First-principles data

HSE06 gives BiIn5 [R32] a calculated band gap Eg of 0.00 eV.
HSE06 gives CoY3C4 [C2/m] (in the unit cell of Ca3CoC4) a calculated band gap Eg of 0.00 eV.
LAK predicts that In2Ga3SbN3As3 [P31m] has a calculated band gap Eg of 0.00 eV.
GGA-PBEsol predicts that K2GeCl6 [I4/m] has a calculated band gap Eg of 1.99 eV.
r²SCAN predicts that Mo7Ta [Immm] has a calculated band gap Eg of 0.00 eV.
B3LYP gives Sr2SiO4 [I4/mmm] a calculated band gap Eg of 6.31 eV.
HSE06 predicts that (NH4)2Fe3(P2O7)2·2H2O [P21/c] has a calculated band gap Eg of 3.97 eV.
PBEsol+D3 gives Zn2MgSSe2 [I-4m2] (biaxially strained by +3% in the (100) plane, cell otherwise fixed) a calculated band gap Eg of 1.43 eV.
HSE06 predicts that Ti2CaBaO6 [P4/mmm] has a calculated band gap Eg of 3.28 eV.
GW (G0W0@r2SCAN) gives Hf4Ca3SrO12 [Pm] a calculated band gap Eg of 6.78 eV.
HSE12 gives Li2CdSiS3Te [Cm] a calculated band gap Eg of 3.02 eV.
HSE06 gives Sr7GaRu8F48 [P1] a calculated band gap Eg of 0.00 eV.
HSE06 predicts that CeK3Sb2O6 [P-3m1] has a calculated band gap Eg of 2.30 eV.
BEEF-vdW gives 1T-VSe2 a calculated band gap Eg of 0.00 eV.
HSE03 predicts that the (100) surface of Sc4Ru3Co [I4/mmm] (8.9 Å film) has a calculated band gap Eg of 0.00 eV.
r²SCAN gives La2Rh3As [R-3m] a calculated band gap Eg of 0.00 eV.
HSE03 predicts that GeTiO4 [C2221] has a calculated band gap Eg of 5.84 eV.
HSE06 predicts that SnCdSbAs [Cc] has a calculated band gap Eg of 0.18 eV.
G0W0 with spin-orbit coupling predicts that Pt2BP7F24 [R3m] has a calculated band gap Eg of 5.98 eV.
HSE06 predicts that NH4(C2HO4)(C2H2O4)·2H2O [P-1] has a calculated band gap Eg of 4.98 eV. Measurements on NH4(C2HO4)(C2H2O4)·2H2O (P-1) find an optical gap of 4.01 eV.
LDA predicts that CsRbTeF4Br2 [I-4m2] has a calculated band gap Eg of 2.39 eV.
rSCAN predicts that Hf4PdPt3Ge4 [P-43m] (on the lattice of Ti4PdPt3Ge4) has a calculated band gap Eg of 1.13 eV.
r²SCAN gives Ga2Zn15Y2 [R-3m] a calculated band gap Eg of 0.00 eV.
r²SCAN predicts that Ga2Ir2TaTiLi2 [P-4m2] has a calculated band gap Eg of 0.00 eV.